Calculated properties

Within SevenNet-0 (machine-learned potential), the Sr-Zn-In compound Sr4ZnIn (No. 123) (+2.4% uniaxial deformation along [001], cell otherwise fixed) (remark: without LO-TO splitting) is found to have a highest zone-center phonon frequency of 106 cm⁻¹.

Sc6InYN8 (scandium indium yttrium nitride) (No. 160) was studied in PET-OMat-S+D3(BJ) (machine-learned potential) (remark: without LO-TO splitting), where its highest zone-center phonon frequency equals 638 cm⁻¹.

Cs2LiVS4 (cesium lithium vanadium sulfide) (No. 70) was studied in r2SCAN+rVV10 (remark: without LO-TO splitting), where its highest zone-center phonon frequency equals 521 cm⁻¹.

Within r2SCAN+U, CaSnVF6 (calcium tin vanadium fluoride) (No. 163) (remark: has imaginary modes; without LO-TO splitting) is found to have a highest zone-center phonon frequency of 466 cm⁻¹.

Ga3NPSb (P3m1) (+2.25% shear strain between [0001] and [11-20]) was studied in PBEsol (remark: without LO-TO splitting), where its highest zone-center phonon frequency equals 558 cm⁻¹.

Within HISS, BaSr3O4 (Pm-3m) (-2% biaxial strain in the (001) plane) (remark: without LO-TO splitting) is found to have a highest zone-center phonon frequency of 344 cm⁻¹.

stephanite (Ag5SbS4) was studied in r²SCAN (remark: without LO-TO splitting), where its highest zone-center phonon frequency equals 345 cm⁻¹.

Within r²SCAN, InAl3P2As2 (R3m) (+2% biaxial strain in the (0001) plane) (remark: without LO-TO splitting) is found to have a highest zone-center phonon frequency of 447 cm⁻¹.

C3H6Cl6Si3 (P-1) (at 0.5 GPa) was studied in r2SCAN+D3(BJ) (remark: without LO-TO splitting), where its highest zone-center phonon frequency equals 3112 cm⁻¹.

Within PET-OMAD-S (machine-learned potential), ZnInSn (P4/nmm) (remark: without LO-TO splitting) is found to have a highest zone-center phonon frequency of 151 cm⁻¹.

the Ti-Co-Pd compound Ti6CoPd (No. 200) was studied in HSE06 (remark: without LO-TO splitting), where its highest zone-center phonon frequency equals 284 cm⁻¹.

Ta2Al3Si (tantalum aluminum silicide) (No. 69) was studied in PET-MAD-S 1.6 (machine-learned potential) (remark: without LO-TO splitting), where its highest zone-center phonon frequency equals 397 cm⁻¹.

Within r²SCAN, AgScHfS4 (silver scandium hafnium sulfide) (No. 74) (remark: without LO-TO splitting) is found to have a highest zone-center phonon frequency of 367 cm⁻¹.

Within PET-OMat-S (machine-learned potential), Ni2SiO4 (Fd-3m) (+3% biaxial strain in the (111) plane, other dimensions held) (remark: without LO-TO splitting) is found to have a highest zone-center phonon frequency of 754 cm⁻¹. In the lab, unstrained Ni2SiO4 (Fd-3m) shows a highest zone-centre phonon of 848 cm⁻¹ (Raman).

Within r²SCAN, Bi2Te2O7 (C2/m) (-2% uniaxial strain along [100]) (remark: without LO-TO splitting) is found to have a highest zone-center phonon frequency of 719 cm⁻¹.

Ca1 Mg2 O8 P2 (No. 147) (in the SrMg2P2O8 lattice) was studied in r²SCAN (remark: without LO-TO splitting), where its highest zone-center phonon frequency equals 1160 cm⁻¹.

Within PBEsol, NbIrGe (niobium iridium germanide) (No. 187) (remark: without LO-TO splitting) is found to have a highest zone-center phonon frequency of 260 cm⁻¹.

the V-Pt compound V5Pt3 (No. 115) was studied in PET-MAD-S 1.6 (machine-learned potential) (remark: without LO-TO splitting), where its highest zone-center phonon frequency equals 313 cm⁻¹.

C22H12MnO8 (No. 2) was studied in r2SCAN+rVV10 (remark: without LO-TO splitting), where its highest zone-center phonon frequency equals 3206 cm⁻¹.

K1 Li1 O4 Se1 (No. 216) was studied in MACE-MPA-0+D3(BJ) (machine-learned potential) (remark: without LO-TO splitting), where its highest zone-center phonon frequency equals 882 cm⁻¹.

Sb1 Se1 Y2 (No. 166) was studied in LDA (remark: without LO-TO splitting), where its highest zone-center phonon frequency equals 203 cm⁻¹.

Within r²SCAN, LaPd2F8 (C2/m) (remark: has imaginary modes; without LO-TO splitting) is found to have a highest zone-center phonon frequency of 594 cm⁻¹.

Within PBEsol, Bi1 Hg1 O1 S1 (No. 5) (remark: without LO-TO splitting) is found to have a highest zone-center phonon frequency of 471 cm⁻¹.

Within vdW-DF2, MgLaAu2Zn2 (P-3m1) (remark: without LO-TO splitting) is found to have a highest zone-center phonon frequency of 159 cm⁻¹.

Within r²SCAN, CuHg2GaS4 (copper mercury gallium sulfide) (No. 82) (remark: without LO-TO splitting) is found to have a highest zone-center phonon frequency of 339 cm⁻¹.

K2Mn3S4 (P2/c) was studied in r²SCAN (remark: without LO-TO splitting), where its highest zone-center phonon frequency equals 325 cm⁻¹.

ordered YP0.25Sb0.75 (No. 65) was studied in PET-OMat-S (machine-learned potential) (remark: without LO-TO splitting), where its highest zone-center phonon frequency equals 221 cm⁻¹.

Mg2 O12 Si5 (No. 46) was studied in r²SCAN (remark: without LO-TO splitting), where its highest zone-center phonon frequency equals 1273 cm⁻¹.

Within HSE06, Sc2Si (scandium silicide) (No. 194) (remark: without LO-TO splitting) is found to have a highest zone-center phonon frequency of 333 cm⁻¹.

Within r²SCAN, Cd2 Pb4 S3 Se3 (No. 12) (uniaxial strain ε = +1.5% along [010]) (remark: without LO-TO splitting) is found to have a highest zone-center phonon frequency of 207 cm⁻¹.

Fe13Ge3 (Pm-3m) was studied in r²SCAN (remark: without LO-TO splitting), where its highest zone-center phonon frequency equals 302 cm⁻¹.

AgTeO4 (P21/c) was studied in PBEsol+U (remark: without LO-TO splitting), where its highest zone-center phonon frequency equals 713 cm⁻¹.